Simulation summary

Calculations on Pd$_5$GeSb in No. 123 with DFT (r2SCAN) yield a L* of 79, a CIE 1976 a* coordinate of 0.00, a b* (CIELAB color) of 1 and a CIE 1976 a,b chroma of 1.
With r²SCAN+rVV10 with HSE06 band edges, we obtain for B$_\text{Si}$ in SiSe$_2$ in No. 122 (at the allowed chemical potentials that minimize its formation energy) (remark: further charges may be stable) a formation energy at the VBM for charge state 0 of 0.88 eV and a formation energy at the VBM for charge state -1 of 1.74 eV.
With HSE06 + SOC, we obtain for holes in Ag2CdZn3Ga2S8 in P1 a maximum S²σ/τ at 300 K of 9.1 ×10¹⁰ W/(m K² s), a maximum S²σ/τ at 600 K of 23 ×10¹⁰ W/(m K² s) and a maximum S²σ/τ at 900 K of 32 ×10¹⁰ W/(m K² s).
Calculations on CuAl5Se8 in C2 with hybrid DFT (HSE06) yield a calculated bandgap of 2.3 eV.
Calculations on La$_3$In$_2$Al in No. 164 with DFT (r2SCAN) yield a compression modulus of 52 GPa.
With DFT (r2SCAN), we obtain for AuGa$_2$ on a CdSe (10-10) substrate a γ$_{int}$ of 0.399 J/m2.
With r²SCAN+rVV10, we obtain for BiMgO$_2$F in No. 99 an atomic volume of 14 A^3/atom.
Calculations on C$_{20}$H$_{16}$MnN$_6$O$_{10}$ in No. 2 with r²SCAN+rVV10 yield an effective DOS N$_v$ (T = 300 K) of 8.5e+20 cm⁻³, an energy separation to the next valence band of the same spin of 0.47 eV and a magnitude of the VBM offset between spin channels of 1.45 eV.
With DFT (r2SCAN), we obtain for CoNi3P2 in Ibam an average QTAIM atomic volume of Co of 9.2 Å^3, an average QTAIM atomic volume of Ni of 10.2 Å^3 and an average QTAIM atomic volume of P of 13.2 Å^3.
With DFT (r2SCAN), we obtain for HfCo$_3$B in No. 221 an imaginary part of the interband dielectric function at 3 eV of 16 and an imaginary part of the interband dielectric function at 5 eV of 13.
With DFT (r2SCAN), we obtain for Mg$_2$MnIn$_3$S$_8$ in No. 12 (T/K = 600) a lattice thermal conductivity κ$_L$ of 2.2 W m⁻¹ K⁻¹, an isotopically pure lattice thermal conductivity of 2.2 W m⁻¹ K⁻¹, a polycrystalline lattice thermal conductivity (100 nm grain size) of 1.5 W m⁻¹ K⁻¹, a lattice thermal diffusivity (D$_{lat}$) of 1.2 mm²/s, an isochoric heat capacity per unit volume of 1.85 MJ/(m³ K) and a heat-capacity-weighted anharmonic phonon linewidth as a percentage of frequency of 5.1.
Calculations on CeMnSi2 in Cmcm with DFT (r2SCAN) yield a maximum spin moment within an atomic sphere of 3.41 μB. Experiment gives it an ordered moment of 2.24 μB (TbFeSi2 type, for Mn, neutron diffraction).
Calculations on Sn$_5$OSe$_4$ in No. 12 (pressure: 3 GPa) with PET-OMAD-S (machine-learned potential) yield an atomic volume of 23 A^3/atom.
Calculations on ScTa$_2$B$_6$ in No. 191 with DFT (r2SCAN) yield a principal component of the electric field gradient at the scandium site of 0.92 ×10²¹ V/m², an asymmetry parameter η of the Sc EFG tensor of 0.00, an abs(C$_Q$) for Sc of 4.91 MHz, a frequency of the uppermost Sc NQR line of 1.05 MHz, a principal component of the electric field gradient at the tantalum site of 12.1 ×10²¹ V/m² and an asymmetry parameter η of the Ta EFG tensor of 0.00.
Calculations on N$_\text{Te}$ in Mg$_3$Te$_2$Se in No. 9 (4a (0.39, 0.25, 0.64)) with r²SCAN+rVV10 with HSE06 band edges (remark: further charges may be stable) yield a trap level E$_t$ − E$_v$ (-/0) of 0.81 eV and a trap depth E$_c$ − E$_t$ (-/0) of 2.39 eV.
With hybrid DFT (HSE06), we obtain for Fe$_3$Ir$_4$Si in No. 139 a DOS within ~0.4 eV of E$_F$ of 0.266 states/eV per atom and a highest spin magnetic moment among all atomic sites of 3.698 μB.
With DFT (r2SCAN), we obtain for Dy$_2$Mo$_3$Si$_4$ in No. 14 a formation energy of -0.7 eV/atom.
Calculations on LiHSO$_4$ in No. 14 with r²SCAN+rVV10 yield a calculated bandgap of 6.9 eV.
With DFT (r2SCAN), we obtain for Fe$_8$Zn in No. 139 an atomic volume of 12 A^3/atom.
With r²SCAN+rVV10 with HSE06 band edges, we obtain for cubic Ag (110)/tetragonal Ga$_2$AsP (100) [zincblende (110)] (remark: this method failed a lab check: a barrier's change between two metals on one substrate) an n-type SBH of 1.14 eV and a p-type SBH of 0.620 eV.
Calculations on K6TiF12 in R-3 with DFT (r2SCAN) yield an atomic volume of 19 A^3/atom.
With r²SCAN with HSE06 band edges, we obtain for Cl$_\text{O}$ in Sc$_6$WO$_{12}$ in No. 148 (at (0.02, 0.18, 0.88), Wyckoff 18f, defect E$_{form}$ minimized over allowed chemical potentials) (remark: further charges may be stable) a formation energy at the VBM for charge state 0 of 2.44 eV.
Calculations on LaIr2Al3 in P6/mmm with DFT (r2SCAN) yield a principal component of the electric field gradient at the lanthanum site of 29.5 ×10²¹ V/m², an asymmetry parameter η of the La EFG tensor of 0.00, an abs(C$_Q$) for La of 147 MHz, a frequency of the uppermost La NQR line of 31.5 MHz, a principal component of the electric field gradient at the aluminum site of 3.71 ×10²¹ V/m² and an asymmetry parameter η of the Al EFG tensor of 0.91.
With DFT (r2SCAN), we obtain for BaLa$_2$WO$_7$ in No. 14 an atomic volume of 15 A^3/atom.
With r²SCAN + SOC, we obtain for Rh$_2$MnSi in No. 123 a magnetocrystalline anisotropy coefficient of 0.58 MJ/m³ and a magnetic anisotropy ΔE of 0.19 meV per magnetic atom.
Calculations on BiSb$_3$Se$_6$ in No. 11 (T/K = 300) with r²SCAN+rVV10 yield a cutoff frequency for 50% of the phonon heat transport of 33 cm^-1 and a cutoff frequency for 90% of the phonon heat transport of 99 cm^-1.
With r²SCAN+rVV10, we obtain for AuSn2Bi in R3m a ħω_p of 7.48 eV, an RMS Fermi velocity of 10.3 ×10⁵ m/s, a product of resistivity and mean free path of 9.74 ×10⁻¹⁶ Ω m², a ħω_p,min of 6.36 eV, a largest principal value of ω$_p$ of 9.33 eV and a resistivity scaling figure of merit ρλ for the best axis of 6.38 ×10⁻¹⁶ Ω m².
Calculations on Ti$_3$AlC$_2$ MAX phase with DFT (r2SCAN) yield a longitudinal acoustic velocity (v$_L$) of 9.08 km/s, a shear wave velocity of 5.69 km/s and a Debye temperature (Θ$_D$) of 799 K. As measured, Ti3AlC2 (P63/mmc) has a longitudinal speed of sound of 8880 m/s (312 MAX phase), a transverse speed of sound of 5.44 km/s (polycrystal, ultrasonic pulse-echo) and a Debye temperature of 760 K (from elastic constants, elastic measurements).
With r²SCAN0, we obtain for Ca$_3$CdO$_4$ in No. 65 a calculated bandgap of 5.4 eV.
Calculations on amorphous SiO$_2$/largely crystalline HfO$_2$ with a layer of Ga-Tl oxide containing 75% Ga and 25% Tl with DFT (r2SCAN) (remark: a learned potential made the glass) yield a ΔV$_{th}$ of -0.435 V, an added thickness of 2.247 angstrom and a (E − E$_{crystalline}$ oxide) per cation of -0.034 eV.
With DFT (r2SCAN), we obtain for Dy$_3$NiGaS$_7$ in No. 173 an abs(C$_Q$) for Ga of 1.23 MHz and a frequency of the uppermost Ga NQR line of 0.613 MHz.
With DFT (r2SCAN), we obtain for Ta$_6$CoSn$_2$ in No. 189 a principal component of the electric field gradient at the cobalt site of -1.61 ×10²¹ V/m², an asymmetry parameter η of the Co EFG tensor of 0.00, an abs(C$_Q$) for Co of 16.3 MHz, a frequency of the uppermost Co NQR line of 3.50 MHz, a principal component of the electric field gradient at the tin site of 9.11 ×10²¹ V/m² and an asymmetry parameter η of the Sn EFG tensor of 0.00.